Compound & Symmetry & Case & Theory & Remark & Result & lab value \\
\hline
BaMgAu2Ga & I-4m2, #119 & - & r2SCAN & - & lightness (L*) 84; color coordinate a* 0.00; b* 13; chroma C* 13 & - \\
SrCuAg & I-4m2, #119 & - & r2SCAN & - & ratio of absorption cross-section to particle volume for a small sphere suspended in water at wavelengths of 400 to 700 nm 32 μm²/μm³; ratio of absorption cross-section to particle volume for a small sphere suspended in water at wavelengths of 700 to 1350 nm 6.4 μm²/μm³ & - \\
AlCl3 (aluminum chloride) & C2/m, #12 & - & SCAN & - & formation enthalpy -1.81 eV atom⁻¹ & formation enthalpy = -704.3 kJ/mol (298.15 K, evaluated thermochemical table) \\
BaPdBi2 & Cmmm, #65 & - & r2SCAN+rVV10 & - & imaginary dielectric function ε_2 (interband only) at 0.5 eV 32; imaginary dielectric function ε_2 (interband only) at 0.75 eV 35; imaginary dielectric function ε_2 (interband only) at 1 eV 42; imaginary dielectric function ε_2 (interband only) at 1.25 eV 25; imaginary dielectric function ε_2 (interband only) at 1.5 eV 18; imaginary dielectric function ε_2 (interband only) at 2 eV 15 & - \\
InSb3S2Te4 & Pm, #6 & biaxial ε_∥ = -2%, (001) plane & r2SCAN+D3(BJ) & - & computed E_g 0.31 eV & - \\
alpha-cristobalite germanium dioxide & - & - & HSE06+BSE & - & ground-state direct-exciton binding energy 0.971 eV; real part of the complex refractive index at 589 nm with excitonic effects 1.731 & GeO2 (quartz, P3121): refractive index = 1.735 \\
K3Sb4O10(BO3) & P-1, #2 & - & r2SCAN & - & r²SCAN bandgap excluding SOC 2.88 eV & - \\
Ba2CuHgO4 (Hg1201) & P4/mmm, #123 & - & r2SCAN+U & - & convex hull distance ΔE_hull 0.0 meV atom⁻¹; volumetric mass density 6.85 g/cm^3; formation energy per atom including spin-orbit coupling -1.899 eV atom⁻¹ & - \\
zinc-blende GaAs & F-43m & In on Ga's site next to O on As's site & HSE06 & shallow levels aren't counted & highest stable charge state 1 e; lowest stable charge state -1 e & - \\
Ba5YO6 & C2/m, #12 & - & r2SCAN+rVV10 & - & volume per atom 19.3 Å³ per atom & - \\
Sr3CoInO6 & R-3c, #167 & - & r2SCAN+U & - & static dielectric constant κ 12.1 & - \\
Gd7RuI12 & R-3 & - & r2SCAN+rVV10 & - & hole effective mass in the ab plane 9.4 mₑ; c-axis hole effective mass 11 mₑ & - \\
LaCoZn2 & R3m & - & r2SCAN & - & total magnetic moment per atom 0.00 μB/atom & - \\
CaCu2O2 & I41/amd & - & rigid-ion Morse (force field) & doubtful: it relaxed to a cell whose proportions differ from the given one's by over 8% & volume per atom 11.4 Å³ per atom & - \\
Cs2NiF6 & Fm-3m & - & r2SCAN+U & - & vibrational free energy F_vib at T = 50 K 48 meV atom⁻¹; vibrational free energy F_vib at T = 100 K 43 meV atom⁻¹; vibrational free energy F_vib at T = 200 K 25 meV atom⁻¹; vibrational free energy F_vib at T = 298 K -2 meV atom⁻¹; vibrational free energy F_vib at T = 600 K -125 meV atom⁻¹; vibrational free energy F_vib at T = 1000 K -345 meV atom⁻¹ & - \\
Ca3Al2P4 & C2/c & - & r2SCAN + SOC & - & intrinsic thermopower at 900 K with a scattering rate proportional to the density of states 576 uV/K & - \\